Calculated properties

Ti2RuNiBi2 (I-42d), +1.6% biaxial strain in the (001) plane; hybrid DFT (HSE06); calculated bandgap: 0.6 eV
CuCoO₂ delafossite, temperature: 600 K; r2SCAN+U; 50% thermal conductivity accumulation frequency at 100 nm grain size: 201 1/cm; 90% thermal conductivity accumulation frequency at 100 nm grain size: 340 1/cm
BaLaIO6 (P312); hybrid DFT (HSE06); calculated bandgap: 3.9 eV
Na₂YbCdSb₂ (Pmc2₁); r2SCAN+rVV10; Cd-site Vzz: 5.43 ×10²¹ V/m²; EFG asymmetry parameter η at the Cd site: 0.74
ScAl₇N₈ (Cm), neutral scandium vacancy, Sc-rich conditions; DFT (r2SCAN); formation enthalpy: 9.2 eV
InNb(PO₄)₂ (C2/m); DFT (r2SCAN); calculated bandgap: 2.1 eV
LuFe2O4 (R-3m); SOGGA11; net magnetic moment μ: 1.3 μB per atom; vs experiment: saturation moment per atom 0.4143 μB (charge-ordered layered rhombohedral-derived, magnetisation)
Nb₄Co₂C (Fd-3m); r2SCAN with spin–orbit coupling; spin-only saturation magnetization μ₀M_s: 0.42 T